Gd3Au7Sn3 intermetallic [No. 176] | r2SCAN | DOS(E_F) (with SOC): 0.41 per eV per atom
Al2NP [No. 160], at 2.5 GPa | r2SCAN | mean atomic volume: 14.7 Å^3/atom
In4GaBSb6 [No. 21] | PBEsol | shear sound speed (polycrystalline): 2.019 km s⁻¹ | θ_D from the mean sound velocity: 215.2 K
CsRb5BaSi8O20 [No. 6] | r2SCAN | mean atomic volume: 17.4 Å^3/atom
AgAl3 intermetallic [No. 2] | r2SCAN | free-carrier plasma energy without interband screening: 8.33 eV | unscreened plasma energy (minimum over polarisation directions): 7.94 eV | lowest plasmon excitation energy: 15.09 eV | negative of the ratio of the real to the imaginary part of the permittivity at 633 nm: 1.0 | total solar absorptance of an opaque surface: 17 % | T_vis of a 10 nm film: 13 %
L12 CrNi3 | r2SCAN | net spin moment: 0.55 Bohr magnetons per atom
Na2SrAsF [No. 123] | PBEsol (remark: doubtful: two programs disagree under PBEsol) | lowest q = 0 optical phonon frequency ν_opt (minus sign if imaginary): 57.71 cm⁻¹
Cu2AuZn2 intermetallic [No. 12] | r2SCAN | worst-axis resistivity scaling figure of merit ρ_0 × λ: 11.3 ×10⁻¹⁶ Ω m²
CrMnGaC (chromium manganese gallium carbide) [No. 186] | r2SCAN | average Cr Bader charge: 0.99 e | average Mn Bader charge: 0.87 e | average Ga Bader charge: -0.35 e | average C Bader charge: -1.50 e
RbNiUSe3 (rubidium nickel uranium selenide) [No. 63] | r2SCAN+rVV10 | density of states at the Fermi level: 0.33 per eV per atom
hexagonal GaTe, mobile electrons | HSE06 + spin-orbit coupling | maximum power factor per unit relaxation time (PF/τ) at 300 K: 7.0 ×10¹⁰ W/(m K² s) | maximum power factor per unit relaxation time (PF/τ) at 600 K: 20 ×10¹⁰ W/(m K² s) | maximum power factor per unit relaxation time (PF/τ) at 900 K: 33 ×10¹⁰ W/(m K² s)
Sc3In4Si2 (scandium indium silicide) [No. 189] | TM (remark: doubtful: it includes the strain energy of another functional's geometry) | ΔH_f: -0.33 eV/atom
Y4SbPSe2 [No. 10] | r2SCAN+rVV10 | average imaginary part of the interband relative permittivity (800–2500 nm): 5.4
Co3Cu intermetallic [No. 194] | PBEsol+DMFT | largest persistent d-electron local moment in the paramagnet: 0.985 μ_B | largest equal-time local magnetic moment of any d shell: 1.645 μ_B | mass enhancement m*/m: 2.891
baddeleyite-type HfO2 | LDA | theoretical smallest direct gap: 3.929 eV [experiment: smallest direct gap = 5.61 eV (monoclinic, powder, 300 K, diffuse reflectance)]
K2TlAgBr4 (potassium thallium silver bromide) [No. 63] | r2SCAN+rVV10 | ΔH_f: -1.30 eV/atom
ordered K0.5Na0.5BiTi2O6 [No. 38] | r2SCAN | crystal density: 5.69 g/cm^3 | signed distance to the hull of all other phases (positive above): 1 meV atom⁻¹ | cohesion energy: 5.62 eV/atom
YMn3Al4O12 [Im-3], (211) surface, ending in O over YAl (out of YMnAl2), O, O and O, from the bulk band edges | r2SCAN+U | surface electron affinity (EA): 3.48 eV
AgCuCdAlSe4 [No. 82] | r2SCAN+rVV10 | ΔH_f: -0.54 eV/atom
Ti17CrAl6 intermetallic [No. 38] | r2SCAN | crystal density: 4.30 g/cm^3 | signed distance to the hull of all other phases (positive above): 20 meV atom⁻¹ | cohesion energy: 4.63 eV/atom | density of states at the Fermi level: 0.45 per eV per atom
Sc2H4S [R-3m] | r2SCAN | lightness in the CIE L*a*b* color space: 60 | a*: -1 | CIE b*: -1 | CIELAB chroma C*: 2
CaIn2Cl4 (calcium indium chloride) [No. 55] | GW (G₀W₀@r2SCAN) | theoretical band gap E_g: 4.22 eV
ordered WReS1.5Te2.5 [No. 156] | optB88-vdW (remark: doubtful: it includes the strain energy of another functional's geometry) | ΔH_f: -0.13 eV/atom
Sn0.881Ti0.119O2 [No. 136], random solid solution | r2SCAN | ΔH_f: -2.03 eV/atom
Mg3BN3 [No. 123] | r2SCAN + spin-orbit coupling (remark: The undoped crystal's own electrons and holes change the coefficient by 10 μV/K or more up to 10¹⁸ per cm³ at 600 K and up to 10¹⁹ at 900 K, and the second set's often at heavier doping and lower temperature too. Those values, of which some even have their sign reversed, hang on the gap, and on giving electrons and holes the same relaxation time. r2SCAN usually makes a gap too narrow. HSE06 gives these bands a gap of 1.26 eV) | Seebeck coefficient S (undoped, DOS scattering, 600 K): -518 μV K⁻¹ | Seebeck coefficient S (undoped, DOS scattering, 900 K): -340 μV K⁻¹
Fe5Al3 intermetallic [No. 65], +1.5% uniaxial strain along [001], other dimensions held | PBEsol | mean distance to the closest neighbouring atom: 2.427 angstrom | min. Fe–1NN distance: 2.419 angstrom | longest Fe–X distance (X = first-shell neighbor): 2.926 angstrom
Mg4P6ON12 [I-43m], at 600 K | r2SCAN | isotopically pure κ_ph: 17 W m⁻¹ K⁻¹ | isochoric volumetric heat capacity: 2.99 MJ/(m³ K) | heat-capacity-weighted anharmonic phonon linewidth as a percentage of frequency: 1.2 | percentage ratio of third-order to harmonic forces under classical thermal sampling: 15
TmOsB2 [Pnma] | r2SCAN | free-carrier plasma energy without interband screening: 2.01 eV | unscreened plasma energy (minimum over polarisation directions): 1.80 eV | lowest plasmon excitation energy: 21.12 eV | total solar absorptance of an opaque surface: 52 % | T_vis of a 10 nm film: 24 % | spectral extent of optical hyperbolicity: 0.00 eV
UFe2P2 (uranium iron phosphide) [No. 139], Zr at the U position (ZrU), 1 in 5 | r2SCAN (remark: doubtful: it includes the strain energy of another functional's geometry) | substitution energy E_sub: -1.05 eV
Cu2O(AsO4) [No. 7] | r2SCAN | elastic constant C46: 2.1 GPa
Zn2CrN3 (zinc chromium nitride) [No. 36], at 600 K | r2SCAN | intragranular κ_lat along the a axis (grain size 100 nm): 5.1 W m⁻¹ K⁻¹ | b-axis lattice thermal conductivity of a single 100 nm grain: 5.5 W m⁻¹ K⁻¹ | phonon thermal conductivity in the c direction inside one 100 nm grain: 5.9 W m⁻¹ K⁻¹
D022 HfAl3 | PBEsol + spin-orbit coupling | Drude plasma frequency in the a direction: 4.9 eV | plasma energy along the c axis: 4.5 eV